Calculated properties

According to r2SCAN, BaCa2Zr2O7 in Imm2 has an energy above hull (E_hull) of 105 meV/atom, a cohesive energy of 6.55 eV per atom and a volumetric mass density of 4.85 g/cc.
At the r2SCAN level, NaLuSb2O6 in R3, rhombohedral shows a lowest zone-center optical phonon frequency (negative if imaginary) of 96.37 1/cm, a relative permittivity εr (electronic contribution, averaged over directions) of 4.151 and a mean long-wavelength refractive index of 2.038.
At the r2SCAN level, Sc3HfIr2 in Pmc21, orthorhombic shows a formation enthalpy of -0.8 eV per atom.
At the r2SCAN+U+rVV10 level, Cr2O2BrF in Pmm2, orthorhombic shows a formation enthalpy of -2.1 eV per atom.
According to r2SCAN, Ag2AuZn3 in Fmmm, orthorhombic has a V/N of 16 Å³/atom.
At the HSE06 level, TiNb3Ru in R3m, rhombohedral shows a formation enthalpy of -0.2 eV per atom.
According to r2SCAN, against HSE06's band edges, H_{i} in AgCu3I4 in Pmn21, orthorhombic has an acceptor energy level EA measured from the top of the valence band of 1.11 eV, an ionization energy of the deepest defect level, measured from the nearer band edge of 1.11 eV and a defect formation energy of interstitial hydrogen in the +1 charge state for EF at the top of the valence band of 1.52 eV.
At the r2SCAN+rVV10 level, CsTi11Bi3 in P-3m1, trigonal shows a formation enthalpy of -0.2 eV per atom.
At the r2SCAN level, Y2AgGa2 in P4/mbm, tetragonal shows an unscreened Drude plasma frequency ħω_p of 3.63 eV, a minimum unscreened plasma energy over polarizations of 3.55 eV, a ħω of the lowest plasmon of 13.27 eV, a plasmonic quality factor −ε1/ε2 at 633 nm of 0.28, a fraction of incident sunlight absorbed by an opaque specimen of 43 % and a luminous transmittance T_lum for a 10 nm thin film of 37 %.
At the r2SCAN level, Mg2TiSn in P4/mmm, tetragonal shows a magnetization M of 0.0 Bohr magnetons per atom.
At the r2SCAN level, YIrO5 in C2/c, monoclinic (remark: has imaginary modes; without LO-TO splitting) shows a highest optical phonon frequency at Γ of 840 1/cm.
According to r2SCAN, hexagonal Ga2S3 in P61 (-1% biaxial strain in the (11-20) plane) has a V/N of 22 Å³/atom. As measured, unstrained Ga2S3 (Cc) has a volume of 21.34 Å³/atom (294 K, diffraction).